Simulation summary

## indium(III) sulfide (space group P2_1/m)
HSE results
remark: doubtful: it includes the strain energy of another functional's geometry
formation energy from the elements: -0.6 eV atom⁻¹
lab value: In2S3 (I41/amd): formation enthalpy = -360 kJ/mol (298 K, thermochemical tables)

## CsSbPoO6 (space group Imma)
r2SCAN shifted to the HSE06 gap results
theoretical onset energy in excess of the band gap E_g: 0.83 eV
lowest photon energy with direct absorption coefficient α_dir ≥ 10 μm⁻¹: 2.44 eV
direct absorption coefficient at 589 nm: 3.1 per μm
η_max of an ideal 0.5 μm thick solar cell (direct transitions only): 12.8 %

## zinc-blende beryllium sulfide (space group F-43m), P(S) defect
r2SCAN with HSE06 band edges results
number of unpaired electrons in the +1 charge state: 0.00
number of unpaired electrons in the 0 charge state: 1
number of unpaired electrons in the -1 charge state: 0.00

## KSnP (space group R3m)
r2SCAN+rVV10 shifted to the HSE06 gap results
refractive index for 589 nm light polarised normal to the c axis: 3.63
n_c(589 nm): 3.09